Q: What does hybrid DFT (HSE06) give for triclinic C$_{17}$H$_{16}$O$_{2}$S (space group P-1)?
A: The calculated energy band gap is 3.87 eV.

Q: What does SevenNet-0 (machine-learned potential) give for orthorhombic Sc$_{3}$Pt$_{2}$Ga (space group Immm)?
A: The E$_{form}$ is -1.08 eV/atom.

Task: estimate the hybrid DFT (HSE06) result for hexagonal YPt$_{2}$Al$_{3}$ (space group P6/mmm).
Answer: N(E) within ~0.2 eV of E$_{F}$ 0.351 states/eV per atom

Task: estimate the DFT (r2SCAN) result for orthorhombic distrontium copper trioxide (Sr$_{2}$CuO$_{3}$) (space group Immm).
Answer: highest spin moment in any atom-centred sphere 0.46 μB
As measured, it has an ordered moment of 0.06 μB (orthorhombic chain cuprate, single crystal, for Cu, muon spin rotation and neutron diffraction).